compound	space group	case	method	remark	result	observed
lanthanum cobalt aluminum oxide La2CoAlO6	R-3, no. 148	absolute temperature 600 K	r2SCAN+U	-	median phonon mean free path for heat conduction 1.3 nm; median group velocity of heat-carrying phonons 2.7 km s⁻¹; median phonon lifetime (heat-carrying modes) 0.48 ps	-
fluor-topaz (Al2SiO4F2)	-	(100) face, outermost layer half a layer of O2F4, subsurface 2 Al	r2SCAN meta-GGA	-	E_surf 1.8 J/m²	-
potassium calcium vanadium fluoride K3Ca2VF9	P-3m1, no. 164	-	r2SCAN+U	-	mean atomic volume 16 Å^3/atom	-
Mg-Cu compound Mg3Cu2	P-3m1, no. 164	-	r2SCAN meta-GGA	-	ε2^inter(3 eV) 6.7; ε2^inter(5 eV) 2.4	-
Ag-Al compound Ag3Al7	P-1, no. 2	-	r2SCAN meta-GGA	-	color coordinate L* 91; a* coordinate in CIELAB color space 0.00; yellowness (b*) 1; CIELAB chroma C* 1	-
Ca-Cd compound Ca5Cd3	P4/mmm, no. 123	-	r2SCAN meta-GGA	-	ε2^inter(0.5 eV) 41; ε2^inter(0.75 eV) 33; ε2^inter(1 eV) 19; ε2^inter(1.25 eV) 15; ε2^inter(1.5 eV) 11; ε2^inter(2 eV) 3.0	-
IrSbP	P21/c	(010) surface, 12.3 Å film	sX-LDA	-	calculated Eg^dir 0.418 eV	-
largely disordered Lu3Pt deposited on HfSiO4, with 4.5 interfacial O atoms per nm²	-	-	r2SCAN with HSE06 band edges	a learned potential made the glass; doubtful	p-type barrier height 5.133 eV	-
film of LaSi2 on ZnTe (110)	-	-	r2SCAN meta-GGA	-	specific interfacial energy -0.23 J/m²	-
K2ThI2Br4	I4/mmm	-	r2SCAN+rVV10	-	effective mass of electrons in the (001) plane 7.5 m0; effective mass of electrons along the crystallographic c axis 7.0 m0	-
gallium aluminum antimonide GaAl3Sb4	P-43m, no. 215	-	r2SCAN+rVV10 and r2SCAN	signs depend on the cell's orientation	piezoelectric coefficient d14 -2.8 pC/N	-
BaAgSeF	P4/nmm, no. 129	-	optPBE-vdW	-	calculated electronic band gap 1.3 eV	-
Ba4SbPO	I4mm, no. 107	-	r2SCAN and r2SCAN+rVV10	-	maximum Pockels coefficient r_max 5.45 pm/V; max. electro-optic FOM (n³r) 109 pm/V; maximum electro-optic figure of merit n³r/ε (ε along the field) 6.68 pm/V	-
magnesium tin oxide Mg2SnO4	Pbam, no. 55	-	DD-r2SCANH	-	calculated Eg^dir 6.383 eV	-
Fm-3m PbS(111) on Fm-3m Rb2PtCl6(111)	-	-	r2SCAN+rVV10	-	separation work 0.238 J/m²; closest atomic contact across the interface 3.29 Å; interface dipole potential -1.03 eV	-
V3S5	C2/m	-	r2SCAN meta-GGA	-	58.4 nm reflectivity calculated with time-dependent DFT 17.5 %; 30.4 nm reflectivity calculated with time-dependent DFT 0.08 %; TDDFT absorption depth at 58.4 nm 11.0 nm; TDDFT absorption depth at 30.4 nm 84.5 nm	-
Ca5Te3O14	Cmce, no. 64	(110) face, outermost layer Ca, subsurface half a layer of Ca2O2 and O	r2SCAN meta-GGA	-	outward shift δz of outer Ca atoms with respect to mid-slab -0.40 Å	-
La2MgNS2	P-3m1, no. 164	-	r2SCAN+rVV10	-	intermediate-to-maximum principal plasma frequency ratio 1; solar absorptance αs (flat surface) 70 %; daylight transmittance at a film thickness of 200 nm 12 %; quasi-static Q_LSPR (−ε1/ε2) at 555 nm 0.00; power reflection coefficient at 555 nm 12 %; polarised reflectance contrast ΔR at 555 nm 11 points	-
Ti3Sb on Ge(110)	-	-	r2SCAN with HSE06 band edges	this method failed its lab check	n-type barrier height 0.58 eV; p-type barrier height 0.07 eV	-
Te3SeO8	P-1, no. 2	-	r2SCAN+rVV10	-	effective electron mass at 37° to the a* axis 0.72 m0; conduction-band effective mass at 32° from the a axis 1.7 m0; me* (11° from c*) 4.4 m0	-
Sc-Hf-Zr compound ScHfZr4	Immm, no. 71	-	r2SCAN meta-GGA	metallic, and in good metals electrons carry most of the heat	K/G 1.55; compressional wave velocity 4.96 km s⁻¹; shear sound velocity 2.92 km s⁻¹; average sound velocity 3.24 km s⁻¹; Debye temp. 340 K; theoretical minimum κL 0.75 W/m-K	-
ScPdB4	Pbam	-	r2SCAN meta-GGA	-	enthalpy of formation -0.4 eV per atom	-
Y3Mg5	Cmmm	(110) surface, ending in half a plane of Mg over YMg	r2SCAN meta-GGA	-	work function Φ 3.5 eV	-
LiInP2O7	P21, no. 4	holes	HSE06+SOC	The holes are so heavy that they may hop rather than move in bands, which the calculation assumes	thermopower at 600 K for a doping level of 1e+18 cm⁻³ 812 μV/K; thermopower at 600 K for a doping level of 1e+19 cm⁻³ 613 μV/K; thermopower at 600 K for a doping level of 1e+20 cm⁻³ 414 μV/K; thermopower at 600 K for a doping level of 1e+21 cm⁻³ 214 μV/K	-
W-Ni-Pt compound WNi2Pt6	C2/m, no. 12	-	r2SCAN meta-GGA	-	mean atomic volume 14 Å^3/atom	-
Ba-Pd-Zn compound BaPd2Zn	R-3m, no. 166	-	r2SCAN meta-GGA	-	principal component of the electric field gradient at the barium site -14.6 ×10²¹ V/m²; asymmetry parameter of the electric field gradient at Ba 0.00; magnitude of e²qQ/h at the Ba site 83.1 MHz; highest-frequency Ba NQR line 41.5 MHz; principal component of the electric field gradient at the palladium site 9.69 ×10²¹ V/m²; asymmetry parameter of the electric field gradient at Pd 0.00	-
cesium potassium rhodium iodide Cs2KRhI6	Fm-3m, no. 225	-	r2SCAN+rVV10 shifted to the HSE06 gap	-	coefficient of direct absorption for 589 nm light 0.00 per μm; η_max of an ideal 0.5 μm thick solar cell (direct transitions only) 11.6 %	-
Sr2SeTe	R-3m	-	DFT (PBEsol)	-	mean atomic volume 33 Å^3/atom	-
Cs4TlBr5	I4	+1% biaxial strain in the (001) plane	r2SCAN meta-GGA	-	a-axis lattice constant 11.45 Å; c 7.233 Å; mass density 3.974 g/cc; ⟨dNN⟩ 3.460 Å; minimum distance from Cs to its nearest neighbors 3.615 Å; longest center-to-vertex distance in the Cs coordination polyhedron 3.769 Å	-
LaMg2 (111) [Fd-3m] on top of MoS2 (0001) [R3m]	-	-	r2SCAN+rVV10	this method failed a lab check: work of separation	separation work 1.42 J/m²	-
BiGeSe4	P3, no. 143	-	r2SCAN+rVV10	-	mass density 6.25 g/cc; energy above the convex hull of competing phases 75 meV atom⁻¹; cohesion energy 3.16 eV per atom	-
B1 LuS	-	-	r2SCAN meta-GGA	-	enthalpy of formation -2.1 eV per atom	formation enthalpy = -416.6 kJ/mol (powder, 298 K, Knudsen effusion mass spectrometry with Gibbs-Duhem integration)